First-principles data

## WHf3S4Se4 [R3m]
HSE06 results
computed band gap: 0.0 eV

## TaIrSn [F-43m]
HSE06 results
computed band gap: 1.6 eV
observed: optical gap 2.4 eV (diffuse reflectance)

## Eu2FeSbO6 [C2/m]
HSE06 results
computed band gap: 0.0 eV

## orthorhombic MnAl6, -0.8% uniaxial strain along [010]
HSE06 results
computed band gap: 0.0 eV
observed: unstrained MnAl6 (Cmcm): band gap 0 eV (metallic, no gap)

## SO2 [Pmc21]
HSE06+D3(BJ) results
computed band gap: 6.1 eV

## Al7CrO12 [R-3]
HSE06 results
computed band gap: 5.9 eV

## BaSrCaMgCd2Sb2As2 [Cm], 2 + 2 superlattice
PBEsol results
computed band gap: 0.3 eV

## ordered Cd0.5Mg0.5O [I-42d]
HSE06 results
computed band gap: 2.7 eV

## KBH4 [P42/nmc]
PBE0 results
computed band gap: 8.2 eV

## Na3NpO4(OH)2 [Fdd2]
HSE06 results
computed band gap: 3.6 eV

## CsCd4P3 [P4/mmm]
r²SCAN+rVV10 results
computed band gap: 0.8 eV

## Sc(NO3)3·5H2O [P-1]
r²SCAN+rVV10 results
computed band gap: 3.9 eV

## CaAl2Ge2 [P-3m1], on the lattice of YAl2Ge2
HSE06 results
computed band gap: 0.0 eV

## ordered SrCoGe0.5Si0.5 [P4mm], on the lattice of Sr2Rh2GeSi
HSE06 results
computed band gap: 0.0 eV

## C18H14Te [C2/c]
HSE06 results
computed band gap: 3.3 eV

## La2SnI2 [R-3m]
CAM-B3LYP results
computed band gap: 3.5 eV

## Sc4Zr2In2ON [I4/mmm]
HSE06 results
computed band gap: 0.0 eV

## PtSn4 [Ccce], +1.5% shear strain between [010] and [001]
HSE06 results
computed band gap: 0.0 eV
observed: unstrained PtSn4 (orthorhombic PtSn4 type, Ccce): band gap 0 eV (metallic, no gap)

## Zr2TiAu [P4/mmm], -0.8% biaxial strain in the (100) plane
PBEsol results
computed band gap: 0.0 eV

## Cs3Pb2P7O21 [P-1]
HSE06 results
computed band gap: 6.4 eV

## WOCl4 [I4]
r²SCAN+rVV10 results
computed band gap: 2.1 eV

## CaPdGa [Pbcm]
r2SCAN results
computed band gap: 0.0 eV

## CaAu4In2 [I4/mmm], -3% biaxial strain in the (100) plane
r²SCAN+D3(BJ) results
computed band gap: 0.0 eV

## Ti3Mo2Pt [P4/mmm], at 4 GPa
TM results
computed band gap: 0.0 eV

## Ca2ZnO2Br2 [C2/m]
DD-RSH-CAM results
computed band gap: 6.3 eV

## Mg5Se4S [Immm]
GW (G₀W₀@r²SCAN) results
computed band gap: 3.6 eV

## Ra2Ca2P2O [I4/mmm]
HSE06 results
computed band gap: 1.2 eV

## Li2V7S8 [P-3m1]
r2SCAN results
computed band gap: 1.3 eV

## ordered Hf1.5Ti0.5Po [P4mm]
r²SCAN+D4 results
computed band gap: 0.0 eV

## C17H16BrNO [P21]
HSE06 results
computed band gap: 3.5 eV

## PbCd3Se3Te [Pmm2], +3% biaxial strain in the (010) plane, other dimensions held
HSE06 results
computed band gap: 1.7 eV

## CsRbZnSn [P21/m]
HSE06 results
computed band gap: 0.8 eV